Calculated properties

| Crystal | Symmetry | Functional | V/N [Å^3/atom] | observed |
|---|---|---|---|---|
| La6Zn2Ga | Fmmm | DFT-r2SCAN | 30.5 | - |
| B19 TiPd | Pmma | MACE-MPA-0 (machine-learned potential) | 15.6 | TiPd (Pm-3m): volume = 16.08 Å³/atom (diffraction) |
| HfAu3 | Pmmn | optB86b-vdW | 17.9 | - |
| AuLiCu2 | P4/mmm | DFT-HSE06 | 13.5 | - |